formula, symmetry, case, expt., functional, remark, result
PrSmBr₅, P2₁/m, -, -, r2SCAN+rVV10, -, volume per atom 30 Å3/atom
Ba2GeTe2F2, P-4m2, -, -, r2SCAN and r2SCAN+rVV10, -, largest linear electro-optic coefficient 6.50 pm/V; max. electro-optic FOM (n³r) 125 pm/V; maximum electro-optic figure of merit n³r/ε (ε along the field) 8.75 pm/V
Rb₃NaCr₂O₈, P3̄m1, -, -, r2SCAN shifted to the HSE06 gap, -, n⊥c (λ = 589 nm) 1.88; index of refraction for c-polarized light (589 nm) 1.91
monteponite (cadmium oxide), -, "(001)-oriented surface, 16.5 Å film", "bulk CdO (Fm-3m): band gap = 0.84 eV (100 K, thermoreflectance)", r2SCAN meta-GGA, -, calculated Eg 0.2 eV
tricobalt tetrasulfide, Fd3̄m, at 600 K, -, r2SCAN meta-GGA, -, phonon frequency below which 50% of the heat is carried for a grain size of 100 nm 102 cm⁻¹; phonon frequency below which 90% of the heat is carried for a grain size of 100 nm 235 cm⁻¹
Ca₄Mg₃Zn₂, C2/m, -, -, r2SCAN meta-GGA, -, mean Bader charge on calcium atoms 1.20 e; mean Bader charge on magnesium atoms 0.13 e; mean Bader charge on zinc atoms -2.59 e
scheelite-type potassium pertechnetate, -, fluorine substituting for oxygen (FO), -, r2SCAN with HSE06 band edges, -, "PL FWHM (300 K, hole capture, initial charge 0) 0.61 eV"
C4H10Cl4S2Te, P21, -, -, r2SCAN+rVV10, -, occupation n_3p per S atom 4.0; occupation n_3p per Cl atom 5.5; Cl 3p-band center vs. VBM (occupied states) -2.19 eV
RbNaSrBr₄, P2₁/m, -, -, HSE06 hybrid DFT, -, calculated Eg 5.1 eV
PdSe₂O₅, C2/c, palladium self-interstitial (Pdᵢ), -, r2SCAN+rVV10 with HSE06 band edges, -, zero-phonon line for electron capture in charge state +1 1.57 eV; relaxation energy for electron capture in charge state +1 0.52 eV; avg. phonon energy (e⁻ capture at q = +1) 37 meV; peak photon energy emitted if electron capture by the +1 charge state is radiative 1.04 eV; FWHM at 300 K of the luminescence from electron capture by a centre of charge +1 0.42 eV
CdC₄HO₄N₃·2H₂O, P2₁/c, -, -, r2SCAN+rVV10, -, E_f -0.8 eV per atom
Y6Zn2Sb, Immm, -, -, r2SCAN meta-GGA, -, minimum Zn–Zn interatomic distance 2.57 Å; shortest Y–Zn bond length 2.88 Å; shortest Y–Sb bond length 3.12 Å
Zn2SeS, R3m, "Zn vacancy, site 3a at 0 0 0.49, in the growth that favours it most", -, r2SCAN with HSE06 band edges, -, energy of formation for net charge +2 with the electron chemical potential at the VBM 2.23 eV; energy of formation for net charge -1 with the electron chemical potential at the VBM 2.67 eV; energy of formation for net charge -2 with the electron chemical potential at the VBM 3.62 eV
potassium dinitramide, P2₁/c, -, -, HSE06 hybrid DFT, -, calculated Eg 4.5 eV
CrCl3·6H2O, C2/c, -, -, r2SCAN+U+rVV10, -, average volume of chromium atoms by Bader partitioning 8.2 Å³; average volume of oxygen atoms by Bader partitioning 16.2 Å³; average volume of hydrogen atoms by Bader partitioning 1.8 Å³; average volume of chlorine atoms by Bader partitioning 32.9 Å³
wolframite-type scandium tantalate, -, tungsten substituting for tantalum (WTa), -, HSE06 hybrid DFT, -, "PL FWHM (300 K, hole capture, initial charge 0) 0.76 eV"
YNiCu3, Cmcm, -, -, r2SCAN meta-GGA, -, zz component of the Y electric-field-gradient tensor in its principal axis system 4.82 ×10²¹ V/m²; Y quadrupolar asymmetry parameter ηQ 0.99; zz component of the Ni electric-field-gradient tensor in its principal axis system 2.02 ×10²¹ V/m²; Ni quadrupolar asymmetry parameter ηQ 0.81; Ni quadrupolar coupling constant CQ (absolute value) 7.92 MHz; maximum nickel nuclear quadrupole resonance (NQR) frequency 4.37 MHz
ZrNiSb, F4̄3m, -, -, r2SCAN meta-GGA, -, Zr 4d PDOS at EF (states/eV/Zr atom) 0.92; Ni 3d PDOS at EF (states/eV/Ni atom) 0.44; Sb 5s PDOS at EF (states/eV/Sb atom) 0.013; Sb 5p PDOS at EF (states/eV/Sb atom) 0.18
amorphous Si₂₅.₄Ca₇.₅B₄.₅O₅₇.₆N₅, -, -, -, r2SCAN+rVV10, a learned potential made the glass, isochoric specific heat capacity from harmonic phonons at 100 K 0.276 J/(g K); isochoric specific heat capacity from harmonic phonons at 150 K 0.427 J/(g K); isochoric specific heat capacity from harmonic phonons at 200 K 0.551 J/(g K); isochoric specific heat capacity from harmonic phonons at 250 K 0.655 J/(g K); isochoric specific heat capacity from harmonic phonons at 300 K 0.741 J/(g K); isochoric specific heat capacity from harmonic phonons at 400 K 0.872 J/(g K)
Hg₃STe₂, Cmc2₁, -, -, r2SCAN meta-GGA, -, lattice parameter a 13.49 Å; lattice constant b 7.740 Å; lattice parameter c 7.369 Å; mass per unit volume 7.676 g cm⁻³; mean distance to the closest neighbouring atom 2.664 Å
SnGeMoO₆, P4₂nm, -, -, r2SCAN meta-GGA, -, mean Bader charge on tin atoms 2.60 e; mean Bader charge on germanium atoms 2.55 e; mean Bader charge on molybdenum atoms 2.36 e; mean Bader charge on oxygen atoms -1.25 e
La₆Sc₂SO, Fm3̄m, -, -, DFT (PBEsol), -, electronic density of states near the Fermi level (within about 0.4 eV) 1.232 states/eV per atom; VRH shear modulus G 27.66 GPa; Young's modulus (Voigt–Reuss–Hill average) 71.25 GPa; largest normal-mode wavenumber at the simulation cell's Brillouin-zone center 343.8 cm⁻¹; Poisson's ratio (Hill) 0.288; isotropic aggregate VP 4.085 km/s
TiCo₆Al, P4/mmm, -, -, r2SCAN meta-GGA, -, "optical dielectric constant (real part, 633 nm) -7.1; imaginary permittivity ε″ at 633 nm 31"
Ba₂Cu₂HfS₅, C2/m, -, -, r2SCAN + spin-orbit coupling, "The undoped crystal's own electrons and holes change the coefficient by 10 μV/K or more up to 10¹⁹ per cm³ at 600 K and up to 10²⁰ at 900 K, and the second set's often at heavier doping and lower temperature too. Those values, of which some even have their sign reversed, hang on the gap, and on giving electrons and holes the same relaxation time. r2SCAN usually makes a gap too narrow. HSE06 gives these bands a gap of 1.07 eV", undoped Seebeck coefficient along the third-best conducting direction at 300 K 229 μV K⁻¹; undoped Seebeck coefficient along the third-best conducting direction at 600 K 162 μV K⁻¹; undoped Seebeck coefficient along the third-best conducting direction at 900 K 130 μV K⁻¹